First-principles data

| compound | space group | functional | remark | largest on-site spin moment [μ_B] | measured |
|---|---|---|---|---|---|
| FeSbTe | Pnma | hybrid DFT (HSE06) | not the ground state; doubtful: it relaxed to a cell whose proportions differ from the given one's by over 8% | 2.958 | - |
| V2CuO6 | P-1 | LC-ωPBE | - | 0.736 | ordered moment 0.7 μB (triclinic, for Cu, 0 K, powder neutron diffraction with NMR extrapolation) |